compound & space group & system & theory & result & experiment \\
\hline
Nb3Sb & Pm-3n & at 8 GPa & PET-OMAD-S (machine-learned potential) & min. optical phonon freq. at Γ (imag. as negative) 116.6 cm⁻¹; average linear thermal expansion coefficient at 300 K 7.246 ×10⁻⁶ K⁻¹; Grüneisen parameter at 300 K 1.935; constant-pressure heat capacity at 300 K 95.00 J/(mol K); S_298.15 123.88 J/(mol K) & Nb0.75Sb0.25 (alloy, Pm-3n) at ambient pressure: heat capacity 24.45 J/(mol K) (300 K, heat-pulse calorimetry) \\
BaMn$_{2}$O$_{3}$ & Immm, No. 71 & - & r2SCAN+U, quasi-harmonic to first order, at constant pressure, with the electrons' part, if any & isobaric heat capacity Cp at 300 K from r2SCAN with a Hubbard U correction 132.6 J/(mol K) & - \\
ordered Zr$_{2}$Sn$_{0.5}$Si$_{0.5}$C & P-6m2, No. 187 & - & DFT-r2SCAN & formation energy relative to the convex hull 101 meV/atom; cohesive energy E$_{c}$ 6.60 eV per atom; DOS at the Fermi level 0.31 per eV per atom; bare linear specific-heat coefficient γ$_{b}$ 2.96 mJ/(mol K²); density ρ 6.49 g/cm^3; ΔH$_{f}$ (incl. SOC) -0.858 eV per atom & - \\
RhGeO$_{4}$ & Cmmm, No. 65 & - & PBEsol+DMFT & electronic specific-heat coefficient γ 14.238 mJ/(mol K²) & - \\
Ti$_{3}$FeIr$_{2}$(1 1 0) surface & P4/mmm, No. 123 & 4.1 Å thick layer & PBEsol+DMFT & electronic specific-heat coefficient γ 43.434 mJ/(mol K²) & - \\
ScTiSnN & P-3m1 & - & PBEsol+DMFT & electronic specific-heat coefficient γ 5.072 mJ/(mol K²) & - \\
MoPd & Pmma, No. 51 & - & DFT-r2SCAN & formation energy relative to the convex hull 73 meV/atom; cohesive energy E$_{c}$ 4.85 eV per atom; DOS at the Fermi level 0.75 per eV per atom; bare linear specific-heat coefficient γ$_{b}$ 3.56 mJ/(mol K²); density ρ 11.22 g/cm^3 & - \\
YV$_{6}$Sn$_{2}$Ge$_{4}$ & P6/mmm, No. 191 & - & DFT-r2SCAN & formation energy relative to the convex hull 71 meV/atom; cohesive energy E$_{c}$ 4.56 eV per atom; DOS at the Fermi level 0.26 per eV per atom; bare linear specific-heat coefficient γ$_{b}$ 8.1 mJ/(mol K²); density ρ 7.16 g/cm^3; ΔH$_{f}$ (incl. SOC) -0.392 eV per atom & - \\